Calculated properties

formula & space group & system & lab value & method & remark & result \\
\hline
RhNiAl$_2$ & P4/mmm & - & - & DFT-PBE & - & elastic constant C$_{13}$ 148.9 GPa; elastic constant C$_{33}$ 227.3 GPa; elastic constant C$_{44}$ 112.2 GPa; Poisson's ratio (Voigt–Reuss–Hill average) 0.308; polycrystalline longitudinal elastic wave velocity v$_l$ 6.328 km s⁻¹; transverse acoustic velocity v$_T$ in polycrystalline form 3.333 km s⁻¹ \\
rubidium hexafluoroantimonate & R$\bar{3}$ & gap: G0W0 & - & the Bethe-Salpeter equation (on r²SCAN's bands) & - & BSE binding energy of the lowest singlet exciton 3.221 eV; energy separation from S$_1$ to the first bright excitonic state 828 meV; energy spacing from the lowest singlet exciton (S$_1$) to the first nondark one 634 meV; total oscillator strength of the first bright excitonic transition 2.09 per nm³; lowest bright exciton oscillator strength for optimally polarised light 3.1 per nm³; exciton singlet–triplet splitting 378.6 meV \\
TlBiTeSe & C2/m & - & - & DFT-PBE & - & hole eff. mass (directional harmonic avg.) 0.179 m₀; TlBiSe$_2$–TlBiTe$_2$ mixing energy (R$\bar{3}$m endmembers as reference) 7.419 meV per atom \\
InGaAl2N4 & P3m1 & (11-20) surface, 6.5 Å film & - & DFT-PBEsol & - & surface electron affinity χ 4.16 eV \\
ZnCoMn$_2$O$_4$ & P$\bar{4}$2m & - & - & r²SCAN+U & - & net magnetization 0.00 μB per atom \\
Co2Se3S15 & R3 & - & - & DFT-PBE & - & mean atomic volume 27.6 Å³ per atom \\
hafnium germanate & P$\bar{4}$m2 & - & - & GW (G0W0@PBE) & - & calculated E$_g$^dir 2.110 eV \\
Ba$_2$PbSn$_3$O$_9$ & P4/mmm & 10 GPa & - & DFT-r2SCAN & - & calculated bandgap energy 2.51 eV \\
CaHf$_2$S$_4$ & P2/m & - & - & DFT-PBEsol & - & volumetric mass density 6.01 g/cm3; DOS at the Fermi level 0.33 per eV per atom \\
Ba$_3$Ni$_4$P$_4$H$_2$ & P4/mmm & - & - & r²SCAN, from the Fermi surface & - & average plasma frequency ω$_p$ 3.98 eV \\
zinc telluride & F$\bar{4}$3m & 2 GPa & ZnTe (F-43m) at ambient pressure: electron mass 0.13 m_e & GLLB-SC & - & electron band mass 0.11 m₀ \\
FeO & R-3m & - & FeO (Fm-3m): ordered moment 4.03 μB (for Fe, for the composition Fe₀.₉₉O, at 8 K, by neutron diffraction, on a powder) & r²SCAN+U & - & maximum local moment m$_{max}$ 3.80 μB; μ_0M_s 0.27 T; magnitude of the spin polarization at the Fermi level 85 %; energy of the lowest non-ferromagnetic order relative to the ferromagnetic state -36 meV per magnetic atom \\
BaCa3S4 & Pm-3m & - & - & B3LYP & - & calculated bandgap energy 3.54 eV \\
Li$_6$SrIn & R$\bar{3}$m & - & - & DFT-r2SCAN & - & net magnetization 0.00 μB per atom \\
beta-brass (CuZn) & Pm$\bar{3}$m & +2% (111) biaxial strain & unstrained CuZn (Pm-3m): volume 12.77 Å³/atom (diffraction) & DFT-PBEsol & - & mean atomic volume 12.7 Å³ per atom \\
B$_2$PSb & R3m & +3% biaxial strain in (0001), no Poisson relaxation & - & rev-vdW-DF2 & - & lowest optical-branch frequency at the BZ center (negative for an imaginary mode) 149.8 cm^-1 \\
cubic perovskite CsHgF$_3$ & - & - & - & revPBE & doubtful & hole eff. mass (directional harmonic avg.) 0.967 m₀ \\
CaPd$_5$ & P6/mmm & - & - & PET-OMAD-S (machine-learned potential) & without LO-TO splitting & top zone-centre optical mode 283 cm^-1 \\
MnCrGeO$_6$ & Pnc2 & - & - & r²SCAN+U & - & bulk modulus B$_0$ 248 GPa \\
Ba$_2$PdTiO$_6$ & Fm$\bar{3}$m & - & - & DFT-r2SCAN & - & mean atomic volume 12.8 Å³ per atom \\
MnPtBr6 & R-3 & - & - & r²SCAN+U+rVV10 & - & electron density-of-states effective mass 4.14 m₀; smallest splitting between the lowest and next conduction bands near the conduction band minimum 0.01 eV; smallest principal value of the conduction-band effective mass tensor 1.93 m₀; heaviest principal electron mass 3.30 m₀; vertical energy gap from the conduction band edge to the next band up 0.12 eV; m*$_{DOS}$,h 6.56 m₀ \\
CoPtPAs & Pmm2 & fixed CoNiPAs cell & - & DFT-PBEsol & - & density of states N(E) averaged over approximately E$_F$ ± 0.2 eV 0.488 states/eV per atom \\
Gd$_3$InN & Pm$\bar{3}$m & - & - & DFT-r2SCAN & - & maximum local moment m$_{max}$ 7.02 μB; μ_0M_s 2.20 T; magnitude of the spin polarization at the Fermi level 56 %; energy of the lowest non-ferromagnetic order relative to the ferromagnetic state 15 meV per magnetic atom \\
RbSrPd$_4$ & F$\bar{4}$3m & - & - & DFT-r2SCAN & - & heat of formation -0.33 eV atom⁻¹ \\
Na$_2$SiN$_2$ & Ibam & - & - & DFT-r2SCAN & - & total (electronic + ionic) dielectric constant 23.7 \\
WMoOBr$_7$ & P1 & - & - & r²SCAN+rVV10 & - & calculated bandgap energy 0.73 eV \\
LuPd$_4$Al$_4$ & P4/mmm & - & - & DFT-PBE & - & heat of formation -0.81 eV atom⁻¹ \\
tetragonal copper monoiodide & - & - & - & r²SCAN with spin-orbit coupling & - & VBM spin splitting (r2SCAN) 0.000 meV; r2SCAN Rashba coefficient α$_R$ at the valence band maximum 0.00 eV Å; r2SCAN spin splitting at the conduction band minimum 0.000 meV; Rashba parameter at the conduction band minimum (r2SCAN) 0.00 eV Å; r2SCAN VBM valley splitting 0.000 meV \\
tungsten(V) oxytribromide & P4$_2$nm & - & - & DFT-r2SCAN & - & net magnetization 0.00 μB per atom \\
F6Na2Th & P321 & - & - & DFT-r2SCAN & - & shear modulus 29.2 GPa; Young's modulus E 75 GPa \\
LiGe & P4/mmm & - & LiGe (I41/a): volume 17.23 Å³/atom (293 K, diffraction) & DFT-PBEsol & - & mean atomic volume 15.3 Å³ per atom \\
Sc$_2$RuZn$_3$ & R$\bar{3}$m & - & - & DFT-PBEsol & - & logarithmic average phonon frequency ω$_{log}$ 15.2 meV; clean-limit London penetration depth 53 nm; coherence length ξ of the defect-free superconductor 1370 nm; twice the first moment of the Eliashberg function α²F(ω) 125 meV²; thermodynamic critical magnetic field at 0 K 3 mT \\